[r²SCAN] P3N5 (P21/c): bulk modulus = 89 GPa [experiment: P3N5 (Imm2): bulk modulus = 116 GPa (powder, synchrotron XRD in a diamond anvil cell to 32.6 GPa)]